DFT results

Ti₃MnN₄ (I4/mmm, no. 139); r²SCAN; largest atomic moment: 3.43 μB; magnetisation: 0.00 T; size of the spin polarisation at Fermi level: 0.0 %; lead of parallel spins over the best other order: -25 meV per magnetic atom
BiSbSe₂Te (R-3m, no. 166), nanosheet, 3 monolayers; SevenNet-l3i5+D3(BJ) (machine-learned potential); cleavage energy: 0.41 J/m2
TiTa (Cmmm), (100) surface, 4.9 Å film; PET-MAD-S 1.6 (machine-learned potential); surface energy: 2.29 J/m2
Ti₂CH (P3m1, no. 156); isotropic Eliashberg theory in PBEsol; superconducting temperature by isotropic Eliashberg theory: 0.2 K
AuPt (P6₃mc, no. 186); r²SCAN; density: 19.92 g/cm³; energy above competing phases: 32 meV/atom; cohesive energy: 4.52 eV/atom; states at Fermi level: 0.86 per eV per atom
Au₂SrO₂ (I4₁/amd, no. 141); r²SCAN; net magnetic moment: 0.00 μB/atom
BaLiAs (P6₃/mmc, no. 194); LDA (remark: doubtful); mean electron effective mass: 0.35 m_e
ordered Mg₀.₅Zn₀.₅Se (R-3m, no. 166), sheared by +3.38% between the [11-20] and [0001] axes; PBEsol; lowest optical phonon at the zone centre (negative if imaginary): 53.65 cm⁻¹
RbK2RhF6 (R3); r²SCAN; density: 3.67 g/cm³; cohesive energy: 3.94 eV/atom
RhAsSe (P2₁3, no. 198); r²SCAN; net magnetic moment: 0.00 μB/atom
FeCo₂CuS₄ (C2, no. 5); r2SCANh; largest atomic moment: 3.59 μB; magnetisation: 0.00 T
MnRb₂Cl₅ (P4/mmm, no. 123), transition: Néel; r2SCAN linear response, Monte Carlo; Néel temperature by linear response: 79 K
CsFeO2 (I-42d); r2SCAN linear response, Monte Carlo; Néel temperature by linear response: 1057 K
PtSe2, sheet, two layers, parallel, Se over a deeper Se; PBE+D3(BJ); binding energy of the two layers: 0.569 J/m²
HgCaOS (P6₃mc, no. 186), under biaxial strain of +1.6% in the (0001) plane; r²SCAN; energy relative to the unstrained cell: 3.507 meV/atom; mean in-plane stress, positive in tension: 1.740 GPa
YOBr (P4/nmm, no. 129); G0W0 with spin-orbit coupling; computed band gap: 6.61 eV
CsVO3 (Pbcm); r²SCAN; density: 3.97 g/cm³; energy above competing phases: -32 meV/atom; cohesive energy: 5.33 eV/atom
Ti (Fm-3m); EAM (force field); volume: 17.9 Å³/atom; vs experiment: Ti (P63/mmc): volume = 17.66 Å³/atom (diffraction)
NiAgCu2 (I4/mmm); PBEsol; elastic constant C33: 198.8 GPa; elastic constant C44: 83.15 GPa; Drude plasma energy (mean over directions): 5.858 eV; Drude plasma energy (in the basal plane): 5.608 eV; Drude plasma energy (along c): 6.327 eV; resistivity times mean free path, ρλ (mean over directions): 9.190 10⁻¹⁶ Ω m²
Cd₂Y (P6/mmm, no. 191); PBE; volume: 24.8 Å³/atom; vs experiment: Cd2Y (P-3m1): volume = 24.09 Å³/atom (diffraction)
TeICl (P2₁/m, no. 11); r2SCAN+D4; volume: 33.2 Å³/atom
Sn₂LiAs₂ (P-3m1, no. 164); r²SCAN; net magnetic moment: 0.00 μB/atom
BiPt₂Li₃ (P-4m2, no. 115); PBE; volume: 20.3 Å³/atom
gamma AlTi; r²SCAN; density of states within about 0.2 eV of the Fermi level: 0.781 states/eV per atom; mean Fermi velocity: 4.149 10⁵ m/s; Drude plasma energy (mean over directions): 4.989 eV; Drude plasma energy (in the basal plane): 5.176 eV; Drude plasma energy (along c): 4.593 eV; resistivity times mean free path, ρλ (mean over directions): 9.144 10⁻¹⁶ Ω m²
Hg₃Li₂Cs₂S₅ (Cm, no. 8); r2SCAN+rVV10; formation energy: -0.87 eV/atom
SnPdS (P2₁3, no. 198); HSE06; computed least direct gap: 0.70 eV
La2CuFeO6 (R-3); r2SCAN+U; largest atomic moment: 4.01 μB; magnetisation: 0.68 T
KBrCl₂ (Pnma, no. 62); r²SCAN; electronic permittivity by r2SCAN: 3.34
LaLi₃As₂ (P-3m1, no. 164); r2SCAN+rVV10; computed band gap: 0.77 eV
AuLaGe (P6₃mc, no. 186), under biaxial strain of -1.5% in the (0001) plane; PBEsol (remark: doubtful); resistivity from phonons at 300 K (in the basal plane): 75.65 μΩ cm; resistivity from phonons at 300 K (along c): 238.6 μΩ cm; electron-phonon coupling constant λ: 0.289; electrons' mean free path at 300 K: 9.393 nm
MnCoCuF₆ (P4₂nm, no. 102); r2SCAN+U; largest atomic moment: 4.16 μB; magnetisation: 0.00 T; lead of parallel spins over the best other order: -40.2 meV per magnetic atom
AuBaLiSb₂ (P4/nmm, no. 129); r²SCAN; net magnetic moment: 0.00 μB/atom